DFT results

[r²SCAN] Sr3Ga2N4 (C2/c): energy above the convex hull = 12 meV per atom, cohesive energy per atom = 4.14 eV per atom, volumetric mass density = 5.40 g/cm³ [experiment: Sr3Ga2N4 (orthorhombic): density = 5.204 g/cm³ (calculated from X-ray cell)]
[r2SCAN+rVV10] K2TiTeO6 (P-31c): shear elastic modulus = 37 GPa, Young's modulus = 95 GPa
[GGA-PBEsol] BaAuCu (P-6m2), Ag substituting for Au, sublattice concentration 1/8: substitution energy E_sub = 0.87 eV
[r2SCAN+rVV10 with HSE06 band edges] CdP2 (100) (Pna2_1) deposited on Cs2TeCl6 (100) (Fm-3m): valence-band offset (CdP2 minus Cs2TeCl6) = 1.90 eV, conduction-band offset (CdP2 minus Cs2TeCl6) = 0.828 eV
[r²SCAN] La2PdCu3Al4 (P-4m2): free-carrier plasma energy without interband screening = 4.38 eV, minimum Drude plasma frequency over polarization directions = 3.59 eV, first (lowest) plasmon energy = 13.05 eV, −Re(ε)/Im(ε) at a wavelength of 633 nm = 0.47, opaque-surface solar absorptance α_sol = 36 %, VLT (10 nm film) = 34 %
[r²SCAN] Ag2Al2TeS3 (C2), at 300 K: frequency at 50% cumulative lattice thermal conductivity for 100 nm grains = 38 1/cm, frequency at 90% cumulative lattice thermal conductivity for 100 nm grains = 368 1/cm
[r2SCAN+U+rVV10] CoNpI6 (C2/m): average electron effective mass = 8.70 m0
[r2SCAN+rVV10] Cu3P4S3I3 (Pnma): energy above the convex hull = 16 meV per atom, cohesive energy per atom = 3.31 eV per atom, volumetric mass density = 3.94 g/cm³, formation enthalpy with spin-orbit coupling = -0.214 eV per atom
[HSE06+SOC] PbBAsO5 (P3_1), mobile electrons: thermopower S with 1e+18 carriers/cm³ at 300 K = -582 μV/K, thermopower S with 1e+19 carriers/cm³ at 300 K = -385 μV/K, thermopower S with 1e+20 carriers/cm³ at 300 K = -195 μV/K, thermopower S with 1e+21 carriers/cm³ at 300 K = -48 μV/K
[r2SCAN+rVV10] C24H26Cl2N4O12 (P2/c): B/G ratio = 2.46, P-wave velocity VP = 4.44 km s⁻¹, shear-wave speed cs = 2.28 km s⁻¹, average acoustic velocity = 2.56 km s⁻¹, Debye characteristic temperature = 360 K, κL,min = 1.1 W m-1 K-1
[r2SCAN+rVV10 with HSE06 band edges] Lu2Ti2O7 (110) (Fd-3m) deposited on Ba3MgNb2O9 (11-20) (P-3m1): valence-band offset (Lu2Ti2O7 minus Ba3MgNb2O9) = -0.43 eV, conduction-band offset (Lu2Ti2O7 minus Ba3MgNb2O9) = -0.41 eV
[r2SCAN+rVV10 with HSE06 band edges] Te3SeO8 (P-1), Se vacancy, in the growth that favours it most (remark: further charges may be stable; From another starting structure this defect rearranged the whole cell, so a lower form exists, its energies are upper limits, and its levels may be wrong): formation energy ΔEf with the Fermi level at the center of the bandgap = 2.63 eV
[r²SCAN] Sr2ZnIn2 (Amm2): closest Zn–In contact distance = 2.77 angstrom, closest Sr–In contact distance = 3.37 angstrom, closest Sr–Zn contact distance = 3.39 angstrom
[HSE06 with spin-orbit coupling where it matters, averaged at 300 K] BaAs2P (C2/m): direction-averaged hole mass from HSE06 = 0.56 m0
[LC-ωPBE] ferric orthophosphate (C2): max. atomic spin moment ms = 4.219 μ_B [experiment: FePO4 (Pnma): ordered moment = 4.15 μB (for Fe, at 2 K, by neutron diffraction, on a powder)]
[r2SCAN+rVV10] C5H7CdCl2N3O3 (P-1): C24 = 4.1 GPa, C25 = -0.4 GPa, C26 = 10.8 GPa, C34 = -1.3 GPa, C35 = -6.3 GPa, C36 = 3.3 GPa